First-principles data

| formula | symmetry | case | functional | calculated band gap E_g [eV] | experiment |
|---|---|---|---|---|---|
| In2SmO4Cl | P4/mmm | - | SOGGA | 0.00 | - |
| GaTh2GeTe2 | Immm | - | r2SCAN | 0.00 | - |
| RuTlCsCl6 | P312 | - | HSE06 | 1.32 | - |
| HgCa2O3 | P-3m1 | - | GW (G0W0 from r2SCAN) | 2.66 | - |
| PdSe | P42/mbc | - | PBEsol | 0.17 | PdSe (B34, P42/m): band gap 0.2 eV (polycrystal, thermal gap, n-type) |
| TaLi5O5 | C2/m | - | GW (G0W0 from r2SCAN) | 6.38 | - |
| TiTaSi | P4/mbm | periodic 1/1 multilayer | r2SCAN+SOC | 0.00 | - |
| Al2CaAs2 | R-3m | under +1.8% shear between [1-100] and [11-20] | CAM-B3LYP | 3.33 | - |
| PuPaRbO6 | Imma | - | r2SCAN | 0.63 | - |
| In4Pd3Ni | Im-3m | - | HSE06 | 0.00 | - |
| ordered Ti3Ga0.5Al0.5 | P-6m2 | - | r2SCAN | 0.00 | - |
| MnMgTeO6 | P312 | - | HSE06 | 3.87 | - |
| HZn2PSe5 | P-1 | - | HSE06@PBE | 2.71 | - |
| AuIr3Y2Ge4 | P-4m2 | - | HSE06 | 0.00 | - |
| Nb4Mn6MgO18 | P3 | - | HSE06 | 1.33 | - |
| Al3Ga5TeSe7 | P3m1 | -1.5% (0001) biaxial strain | LC-ωPBE | 5.24 | - |
| AlIn3P2As2 | P3m1 | -4.5% [1-100] uniaxial strain, lateral dimensions fixed | PBEsol | 0.29 | - |
| NiPtFe3Co | Pm | - | LAK | 0.00 | - |
| P4O7Se | P21/c | - | G0W0 with spin-orbit coupling | 6.54 | - |
| LaSr2AgSe4 | P2/m | same cell size and shape as NaSr2LaSe4 | HSE06 | 1.93 | - |
| Li3AsSSe3 | Cm | - | HSE06 | 2.48 | - |
| UPb2K3S6 | C2/m | - | HSE06 | 2.25 | - |
| In3Te4 | R-3m | uniaxial strain ∥ [1-100]: +1.5% | rev-vdW-DF2 | 0.00 | - |
| MnNiTe | F-43m | - | HSE06 | 0.26 | - |
| PdMnBa2O6 | R-3m | - | HSE06 | 1.69 | - |
| Mo4Yb2BaO16 | C2/c | - | HSE06 | 4.17 | - |
| ReSrCl6 | R-3 | - | HSE06 | 2.89 | - |
| vacancy-ordered double perovskite PtCs2Cl6 | - | 4 GPa | HSE06@PBE | 2.97 | PtCs2Cl6 (Fm-3m) at ambient pressure: optical gap 2.16 eV (powder) |
| PuCdNa2Se4 | P2/m | - | HSE06 | 1.03 | - |
| C18H38FeN14Ni | P-1 | - | HSE06 | 5.24 | - |
| Nb2Te3O11 | P21212 | - | HSE06 | 3.88 | - |
| InRbCs2As2 | Ibam | - | HSE06 | 1.25 | - |